stannite CuZn2InS4, (100) slab, 10.8 Å thick; r2SCAN meta-GGA; calculated minimum direct energy gap 1.733 eV
ferroelectric LiTaO3 (R3c); QSGW; calculated minimum direct energy gap 6.574 eV [measured: smallest direct gap = 4.9 eV (298 K)]
orthorhombic Be4CdSSe4 (Imm2); DFT-LDA; calculated minimum direct energy gap 2.596 eV
rhombohedral As2Se3 (R-3m), under biaxial strain of +3.6% in the (0001) plane, other dimensions fixed; N12-SX; calculated minimum direct energy gap 0.902 eV [measured: unstrained As2Se3 (phase not stated): smallest direct gap = 2.2 eV (single crystal, optical absorption and photoconduction)]
trigonal ordered Mg0.75Zn0.25O (P3m1); PBEsol0; calculated minimum direct energy gap 4.462 eV
orthorhombic PdP2O6 (Pmna), -1.5% [100] uniaxial strain; r2SCANh; calculated minimum direct energy gap 3.414 eV
cubic Na6OSI2 (Fm-3m); RS-DDH; calculated minimum direct energy gap 4.223 eV
tetragonal Cs2TaOBr5 (I4mm); ωB97X; calculated minimum direct energy gap 8.077 eV
monoclinic ordered YGa0.5Al0.5N2 (C2/m), -0.5% [010] uniaxial strain; HSE06 hybrid DFT; calculated minimum direct energy gap 2.778 eV; energy difference ΔE with respect to the unstrained lattice 0.123 meV/atom; uniaxial stress (+ tensile, − compressive) -0.678 GPa
orthorhombic RbCa2Cl5 (Immm), +3.6% [010]/[100] shear strain; HSE06 hybrid DFT; calculated minimum direct energy gap 6.143 eV; energy difference ΔE with respect to the unstrained lattice 0.779 meV/atom; shear stress 0.250 GPa
trigonal ordered Hg0.25Mg0.75Se0.75Te0.25 (P3m1), +1.2% equibiaxial strain in (11-20); HSE06 hybrid DFT; calculated minimum direct energy gap 1.166 eV; energy difference ΔE with respect to the unstrained lattice 1.699 meV/atom; half-trace of the in-plane stress tensor (compression negative) 0.802 GPa
monoclinic Rb2HfBr4I2 (C2/m), -1.2% [010] uniaxial strain; N12; calculated minimum direct energy gap 2.766 eV
rhombohedral ordered AlP0.4As0.4Sb0.2 (R3m), external pressure of 1.5 GPa; PBE0; calculated minimum direct energy gap 2.232 eV
tetragonal Sr3Lu2O5Te (P4/mmm), in the Sr3Sc2O5Te lattice; HSE06 hybrid DFT; calculated minimum direct energy gap 3.213 eV; median of the optical transition energies 8.100 eV
orthorhombic ZnGa2SnN4 (Pmm2); HSE06 hybrid DFT; calculated minimum direct energy gap 1.128 eV
rhombohedral TeSeO6 (R-3), -1.2% [0001] uniaxial strain; DFT (PBEsol); calculated minimum direct energy gap 1.247 eV
rhombohedral Ga3In4As4Sb3 (R3m), external pressure of 2 GPa; HSE06 hybrid DFT; calculated minimum direct energy gap 0.613 eV
MgZn2Se3 (I-4m2), -3% biaxial strain in the (001) plane; GLLB-SC; calculated minimum direct energy gap 2.986 eV
tetragonal CuAl3P2Se2 (P-4m2); HSEsol; calculated minimum direct energy gap 1.860 eV
Zr2N2O (I4/mmm), +1.6% biaxial strain in the (001) plane, other dimensions held; TASK; calculated minimum direct energy gap 2.712 eV
cubic MgHfIrGa (F-43m); HSE06 hybrid DFT; calculated minimum direct energy gap 1.786 eV; hole conductivity effective mass (directional harmonic mean) 0.513 m_e; Voigt–Reuss–Hill shear modulus 60.64 GPa; polycrystalline Young's modulus (Hill) 161.6 GPa; C11 190.2 GPa; C12 145.7 GPa
triclinic Ca2V2O7 (P-1), +1% equibiaxial strain in (001); r2SCAN meta-GGA; calculated minimum direct energy gap 3.216 eV [measured: unstrained Ca2V2O7 (P-1): band gap = 2.67 eV (powder, UV-visible absorption edge)]
trigonal CaGeSeO6 (P312); HISS+SOC; calculated minimum direct energy gap 6.626 eV; Voigt–Reuss–Hill shear modulus 74.86 GPa; polycrystalline Young's modulus (Hill) 190.2 GPa; C11 342.0 GPa; C12 136.2 GPa; C13 60.68 GPa
orthorhombic ordered Ba0.25Sr0.75HAs (Imm2); DD-r2SCANH+SOC; calculated minimum direct energy gap 2.269 eV
Na2Mg2PSb (P4mm); evGW0@PBEsol; calculated minimum direct energy gap 1.699 eV
monoclinic HfSiO4 (P2_1/m); DD-r2SCANH; calculated minimum direct energy gap 8.121 eV
trigonal ordered Ga0.875Al0.125Te0.125Se0.875 (P3m1); rev-vdW-DF2; calculated minimum direct energy gap 0.491 eV
BaSi7P10 (P1), +0.8% biaxial strain in the (001) plane; PBE0; calculated minimum direct energy gap 2.162 eV
trigonal ordered Mg0.25Cd0.75S0.25Se0.75 (P3m1); vdW-DF3-opt1; calculated minimum direct energy gap 0.838 eV
tetragonal Li2TlAsSe4 (I-42m); HSE06 hybrid DFT; calculated minimum direct energy gap 1.770 eV
ZrTe2S6 (C2/m), -1% biaxial strain in the (001) plane; r2SCAN0; calculated minimum direct energy gap 2.195 eV
trigonal AlGa2N3 (P-3m1); optB88-vdW; calculated minimum direct energy gap 1.835 eV [measured: AlGa2N3 (alloy, P63mc): band gap = 4.09 eV (film, photoluminescence peak)]